crystal, symmetry, functional, volume [Å^3/atom], experimental value
TiGeSb, "P4/nmm, No. 129", PBEsol, 18.3, "volume = 18.76 Å³/atom (295 K, diffraction)"